Calculated properties

* hexagonal FeHf6Si2 (space group P-62m): r2SCAN meta-GGA Curie point T_c 225 K, T_MF 420 K, Weiss temperature 420 K, spin wave (SW) bandwidth W_SW 176 meV
* CoV (space group Pm-3m), +0.5% uniaxial strain along [110]: PBEsol+DMFT maximum PM-phase persistent d-shell moment 0.739 μ_B, instantaneous d-shell moment (maximum over sites) 1.956 μ_B, quasiparticle mass enhancement 2.037
* tetragonal AuGaSr2N (space group P4/mmm): PET-OMat-S (machine-learned potential) formation energy from the elements -0.49 eV/atom
* monoclinic BiNi2SbAs2 (space group P21): HSE06 hybrid DFT mean density of states in a window of roughly ±0.4 eV centred on E_F 0.265 states/eV per atom
* Ca6Te5 (space group C2/m): r²SCAN+rVV10 occupation n_5s per Te atom 1.9, normalized first moment of the occupied Te 5s projected density of states about the VBM -11.70 eV, occupation n_5p per Te atom 5.4, normalized first moment of the occupied Te 5p projected density of states about the VBM -3.27 eV
* orthorhombic CdNaAsO4 (space group Pnma): r2SCAN meta-GGA mean atomic volume 13.7 Å^3/atom; vs experimental value: volume = 13.66 Å³/atom (293 K, diffraction)
* B4PAs2Sb (space group R3m), +1% biaxial strain in the (11-20) plane: HSE06 hybrid DFT lattice parameter along the a axis 3.438 Å, lattice constant c 33.88 Å, D_calc 4.999 g/cm³, mean nearest-neighbor separation 2.059 Å, shortest P–X distance (X in the first shell) 1.941 Å, longest P–neighbour distance in the first coordination sphere 2.087 Å
* tetragonal Ga2Al4FeSc2 (space group I4/mmm): DFT-LDA mean density of states in a window of roughly ±0.2 eV centred on E_F 0.493 states/eV per atom
* orthorhombic Sn2Mg6Si (space group Immm): HSE06 + SOC Seebeck coefficient along c at zero doping and T = 300 K -239 uV/K, Seebeck coefficient along c at zero doping and T = 600 K -183 uV/K, Seebeck coefficient along c at zero doping and T = 900 K -151 uV/K
* NiTe2/1L phosphorene: r²SCAN+rVV10 with HSE06 band edges (remark: this method failed a lab check: a barrier's change between two contacts, against spectra) n-type SBH 0.723 eV, p-type SBH 0.794 eV
* tetragonal RuKO4 (space group I41/a), (112) surface plane: r2SCAN meta-GGA surface energy per unit area 0.21 J/m2
* PuCuIn5 (space group P4/mmm): r2SCAN meta-GGA electric field gradient (EFG) V_zz at copper nuclei -0.86 ×10²¹ V/m², electric field gradient asymmetry η at the copper nucleus 0.00, Cu quadrupolar coupling magnitude 4.58 MHz, highest Cu NQR frequency 2.29 MHz
* orthorhombic CdHgBeTe3 (space group Imm2): revPBE0 calculated VBM–CBM gap 2.01 eV
* face-centered cubic Pt: vdW-DF-cx incompressibility 285 GPa; vs experimental value: bulk modulus = 275.3 GPa
* tetragonal In2ZnLa3 (space group P4/mmm): GGA-PBEsol mean atomic volume 28.0 Å^3/atom
* L21 AlNbCo2: r2SCAN meta-GGA mean atomic volume 13.1 Å^3/atom
* PdPt3 (space group I4/mmm): r2SCAN meta-GGA N_4d(E_F) of Pd in states/(eV·Pd atom) 1.18, N_5d(E_F) of Pt in states/(eV·Pt atom) 1.42
* trigonal Mn3Sr4O9 (space group P321): r²SCAN+U calculated VBM–CBM gap 2.00 eV
* Ru (0001) [P63/mmc]/FeAl6 (111) [Cmcm] stack: r²SCAN+rVV10 work of separation 4.38 J/m2, shortest nearest-neighbour distance across the interface 2.38 Å, Φ(Ru) − Φ(FeAl6) 0.736 eV
* Y2MnTe4 (space group Fd-3m): r²SCAN+rVV10 calculated direct band gap 0.87 eV
* orthorhombic V5Ta3N10 (space group Cmcm), (512) surface plane: r2SCAN meta-GGA surface energy per unit area 2.07 J/m2
* ZnS2 (space group Pa-3): r2SCAN meta-GGA calculated direct band gap 2.01 eV
* monoclinic ErO2H, (001) surface plane, top layer O, then H: r2SCAN meta-GGA direction-averaged surface stress (tensile positive) 1.2 N/m
* triclinic OsKONBr5 (space group P-1): r²SCAN+rVV10 absolute value of the spin moment μ_S at the Os site (SOC included) 0.33 μ_B